First-principles data

formula & symmetry & case & theory & volume [Å^3/atom] & lab value \\
\hline
Ag2TeF6 & P42/mnm & - & r2SCAN0 & 17.1 & - \\
Ga$_{4}$NiRu$_{2}$Y & R-3m & - & r2SCAN & 15.8 & - \\
Ge$_{2}$MgNi & Cmcm & - & r2SCAN & 15.6 & - \\
Ba$_{2}$IKO$_{6}$ & R-3 & - & PBEsol & 16.1 & - \\
MgPd$_{5}$Zn$_{2}$ & I4/mmm & - & GAM & 15.7 & - \\
KAuHfTe3 & P21/m & - & r2SCAN+rVV10 & 29.8 & - \\
InN (indium nitride) & R3m & - & PET-OMAD-S (machine-learned potential) & 15.5 & InN (P63mc): volume = 15.39 Å³/atom (diffraction) \\
K$_{3}$SeTaTe$_{3}$ & Cm & Cm ordering, 44% unlike pairs & PBEsol & 35.8 & - \\
MnTa$_{2}$O$_{6}$ (manganese tantalate) & P2/c & - & r2SCAN+U & 11.7 & MnTa2O6 (Pbcn): volume = 11.71 Å³/atom (diffraction) \\
AlSiTe & C2/m & - & rVV10 & 27.8 & - \\
HfIrCu & Cmcm & +0.8% biaxial strain in the (010) plane & HSE06 & 16.3 & - \\
wurtzite zinc selenide & P6$_{3}$mc & from an initial WZ structure & PBEsol & 22.4 & volume = 22.39 Å³/atom (diffraction) \\
TiGe$_{2}$ (titanium digermanide) & P6$_{2}$22 & - & r2SCAN & 15.8 & TiGe2 (Fddd): volume = 15.97 Å³/atom (diffraction) \\
Fr$_{4}$Se$_{4}$Ti & I-42m & - & r2SCAN+rVV10 & 42.2 & - \\
C$_{4}$PtSi$_{4}$Sn & P3m1 & - & LDA & 12.4 & - \\
Sc2GeAs & P4/mmm & - & r2SCAN & 20.8 & - \\